crystal, symmetry, theory, remark, result, measured
Fe2I8Sb, Cm, r²SCAN+U+rVV10, -, Néel point 20 K; MFA critical temperature Tc 34 K; Weiss temperature θW -56 K; width of the magnon spectrum 4.7 meV, -
CFN2V, Cmcm, r²SCAN, -, Néel point 181 K; width of the magnon spectrum 149 meV; maximum magnon velocity 40 km/s, -
LiNa4O6Os, C2/m, r²SCAN, -, Néel point 36 K; MFA critical temperature Tc 50 K; Weiss temperature θW 17 K; width of the magnon spectrum 42 meV; maximum magnon velocity 8.8 km/s; min. magnon speed 4.0 km/s, -
Ag2CaF8Ru, P2/m, r²SCAN, -, Néel point 7.0 K; MFA critical temperature Tc 10 K; Weiss temperature θW -5.2 K; width of the magnon spectrum 3.4 meV; maximum magnon velocity 1.9 km/s; min. magnon speed 0.76 km/s, -
Cl6KMo, C2/c, r²SCAN+U+rVV10, -, Néel point 3.0 K; MFA critical temperature Tc 4.3 K; Weiss temperature θW 0.92 K; width of the magnon spectrum 3.5 meV; maximum magnon velocity 0.95 km/s; min. magnon speed 0.39 km/s, -
Co2GeLa2, C2/c, r²SCAN, "With all its spins parallel, the crystal lies 4.2 meV per spin above this order in r2SCAN, which is far less than in the model. So its spins don't follow the model, and none of these values can be relied on", Néel point 165 K; MFA critical temperature Tc 601 K; Weiss temperature θW 460 K; width of the magnon spectrum 771 meV; min. magnon speed 21 km/s, -
CuC6O4N8H4, P-1, r²SCAN+rVV10, -, Néel point 1.9 K; MFA critical temperature Tc 8.0 K; Weiss temperature θW -7.4 K, -
BiPSc2Y2, I4mm, r²SCAN, -, Néel point 237 K; MFA critical temperature Tc 395 K; width of the magnon spectrum 729 meV, -
MnO8P2Ra, C2/m, r²SCAN+U, -, Néel point 2.8 K; MFA critical temperature Tc 19 K; Weiss temperature θW -23 K, -
Br6H2Ir, C2/c, r²SCAN+rVV10, -, Néel point 5.6 K; MFA critical temperature Tc 9.1 K; Weiss temperature θW -6.4 K; width of the magnon spectrum 5.4 meV; maximum magnon velocity 3.5 km/s; min. magnon speed 1.4 km/s, -
CaCuGaLaO5, Cm, r²SCAN, -, Néel point 252 K; MFA critical temperature Tc 455 K; Weiss temperature θW -244 K; width of the magnon spectrum 487 meV; maximum magnon velocity 170 km/s; min. magnon speed 17 km/s, -
Cl6HfNi, P-31c, r²SCAN+U+rVV10, -, Néel point 4.1 K; MFA critical temperature Tc 4.8 K; Weiss temperature θW -1.5 K; width of the magnon spectrum 1.5 meV, -
Na3Ca2RhO6, C2/m, r²SCAN, -, Néel point 34 K; MFA critical temperature Tc 50 K; Weiss temperature θW 9.4 K; width of the magnon spectrum 23 meV; maximum magnon velocity 4.9 km/s; min. magnon speed 1.8 km/s, -
Cl5ORb2W, I4mm, r²SCAN+U+rVV10, -, Néel point 6.3 K; MFA critical temperature Tc 15 K; Weiss temperature θW -15 K; width of the magnon spectrum 7.9 meV; maximum magnon velocity 5.9 km/s, -
Gd3NOS2, C2/m, r²SCAN, -, Néel point 12 K; MFA critical temperature Tc 17 K; Weiss temperature θW -28 K; width of the magnon spectrum 1.6 meV; maximum magnon velocity 0.71 km/s; min. magnon speed 0.39 km/s, -
Gd6O12Se, R-3, r²SCAN, -, Néel point 4.3 K; MFA critical temperature Tc 11 K; Weiss temperature θW -29 K; width of the magnon spectrum 1.0 meV; maximum magnon velocity 0.36 km/s; min. magnon speed 0.13 km/s, -
FeThBr6, C2/c, r²SCAN+U+rVV10, -, Néel point 0.90 K; MFA critical temperature Tc 1.6 K; Weiss temperature θW -3.3 K; width of the magnon spectrum 0.31 meV, -
MgMnTe4, P21/c, r²SCAN, -, Néel point 98 K; MFA critical temperature Tc 173 K; Weiss temperature θW -198 K; width of the magnon spectrum 19 meV; maximum magnon velocity 11 km/s; min. magnon speed 2.7 km/s, -
monoclinic trirutile CrO6Ta2, -, r²SCAN+U, -, Néel point 30 K; MFA critical temperature Tc 39 K; Weiss temperature θW 12 K; width of the magnon spectrum 7.3 meV; maximum magnon velocity 1.7 km/s; min. magnon speed 1.2 km/s, "Néel temperature = 10.3 K (by neutron diffraction, on a powder), Curie-Weiss temperature = -30 K (from the magnetic susceptibility, on a powder)"
BrGd3O4, Cmcm, r²SCAN, -, Néel point 6.1 K; MFA critical temperature Tc 14 K; Weiss temperature θW -25 K, -
MnO5SiZn, P-1, r²SCAN+U, -, Néel point 29 K; MFA critical temperature Tc 39 K; Weiss temperature θW 12 K; width of the magnon spectrum 12 meV; maximum magnon velocity 2.6 km/s; min. magnon speed 0.99 km/s, -
potassium strontium hexanitrocuprate(II), Fmmm, r²SCAN+U, -, Néel point 2.1 K; MFA critical temperature Tc 5.1 K; Weiss temperature θW -5.1 K; width of the magnon spectrum 2.6 meV; maximum magnon velocity 2.1 km/s, -
CrGeS3, R-3, r²SCAN+rVV10, -, Néel point 24 K; MFA critical temperature Tc 39 K; Weiss temperature θW -27 K; width of the magnon spectrum 6.9 meV; maximum magnon velocity 2.3 km/s, -
Cs2ReBr5Cl, I4mm, r²SCAN+rVV10, -, Néel point 9.5 K; MFA critical temperature Tc 24 K; Weiss temperature θW -60 K; width of the magnon spectrum 7.2 meV; maximum magnon velocity 5.8 km/s, -